At the r2SCAN level, tetragonal GeO4Zn2 [P4122, no. 91] shows a volume per atom of 10.4 Å^3/atom. When GeO4Zn2 (R-3) is measured, the volume is 13.41 Å³/atom (diffraction). According to PBEsol, Ti3Ir2Pt [P4/mmm] (-2.4% biaxial strain in the (001) plane) has a volume per atom of 14.4 Å^3/atom. According to r²SCAN+rVV10, C12H9ClMnN8 [P-1] has a volume per atom of 11.0 Å^3/atom. According to r2SCAN, orthorhombic ytterbium rhodium boride YbRhB4 [Pbam, no. 55] has a volume per atom of 9.9 Å^3/atom.